Computed values

With r2SCAN+U, we obtain for O₆TlUW (Imma) a cell volume per atom of 17.4 Å³/atom.

Calculations on MnSbF2 (R-3m) with r2SCAN+U+rVV10 yield a cell volume per atom of 19.9 Å³/atom.

With r2SCAN+rVV10, we obtain for Co2ZrSe3 (P21/m) a cell volume per atom of 21.1 Å³/atom.

With r2SCAN, we obtain for La2Au3Al4Si (P-4m2) a cell volume per atom of 20.5 Å³/atom.

With r2SCAN, we obtain for CCdCoY₂ (P4/mmm) a cell volume per atom of 19.0 Å³/atom.

In the lab, NdAl2Ge2 (P-3m1) shows a volume of 21.57 Å³/atom (diffraction). With r2SCAN, we obtain for NdAl2Ge2 (P-3m1) a cell volume per atom of 21.7 Å³/atom.

Calculations on ordered Ti₁.₅Zr₁.₅Au (R32) with PBEsol yield a cell volume per atom of 18.2 Å³/atom.

With PET-MAD-S 1.6 (machine-learned potential), we obtain for CdCuGaIr (I4̄m2) a cell volume per atom of 14.9 Å³/atom.